Simulation summary

Li2ZnO2 (I4_1/acd, #142) by DFT-r2SCAN → calculated minimum direct band gap 2.19 eV
Rb2AgVSe4 (Fddd, #70) by DFT-HSE06 → calculated minimum direct band gap 2.10 eV
Lu5Ta2Nb3O20 (C2/c) by r²SCANh → calculated minimum direct band gap 5.14 eV, mass per unit volume 8.62 g/cm^3, formation energy ΔEcp relative to the most competing phases 2 meV atom⁻¹
CdSO3 (P2_1/c, #14) by DFT-HSE06 → calculated minimum direct band gap 5.24 eV
chalcopyrite LiAlTe2 by DFT-HSE06 → calculated minimum direct band gap 3.13 eV, calculated band gap with SOC 2.89 eV
RbSCN (Ima2) by DFT-HSE06 → calculated minimum direct band gap 5.41 eV
Cs2AgGaF6 (P63mc) by DFT-HSE06 → calculated minimum direct band gap 4.93 eV
SrBe(CN2)2 (I-42d) by DFT-r2SCAN → calculated minimum direct band gap 4.76 eV
Li2TiTeO6 (R3) by DFT-HSE06 → calculated minimum direct band gap 4.49 eV; vs experimental value: Li2TiTeO6 (Pnn2): band gap 3.67 eV
PtSeS (P3m1, #156) by DFT-HSE06 → calculated minimum direct band gap 1.17 eV
Sr3MgPbSn (Pmc2_1, #26) by DFT-HSE06 → calculated minimum direct band gap 0.20 eV, formation energy ΔEcp relative to the most competing phases 29 meV atom⁻¹
RbBeP (P63/mmc) by DFT-HSE06 → calculated minimum direct band gap 1.68 eV, mass per unit volume 3.11 g/cm^3
K2Ag2SnSe4 (P2/c, #13) by DFT-HSE06 → calculated minimum direct band gap 1.79 eV
LiTh3AsO5 (P4/nmm, #129) by DFT-HSE06 → calculated minimum direct band gap 1.20 eV
Al2O3 (P-31c, #163) by DFT-HSE06 → calculated minimum direct band gap 7.62 eV, mass per unit volume 3.96 g/cm^3, formation energy ΔEcp relative to the most competing phases 88 meV atom⁻¹; vs experimental value: Al2O3 (R-3c): band gap 8.8 eV; Al2O3 (phase not stated): density 4 g/cm³ (fiber)
Lu2CBr2 (R-3m, #166) by HSE06+D3 → calculated minimum direct band gap 1.80 eV, mass per unit volume 8.09 g/cm^3
CaAl2Se4 (R-3m) by HSEsol → calculated minimum direct band gap 1.65 eV, mass per unit volume 3.79 g/cm^3
Tl2MgS2 (P-3m1, #164) by DFT-HSE06 → calculated minimum direct band gap 2.37 eV
CrTiO5 (Cmc21) by DFT-HSE06 → calculated minimum direct band gap 3.12 eV
AsI3 (Pnma) by r²SCAN+rVV10 → calculated minimum direct band gap 2.19 eV
CaMg2Sb2 (P-3m1, #164) by DFT-HSE06 → calculated minimum direct band gap 2.06 eV
KOCN (Pbcm, #57) by DFT-HSE06 → calculated minimum direct band gap 6.33 eV
K2PtH3 (Cmmm) by DFT-HSE06 → calculated minimum direct band gap 1.81 eV
PbSn2O5 (C2/m, #12) by DFT-r2SCAN → calculated minimum direct band gap 1.98 eV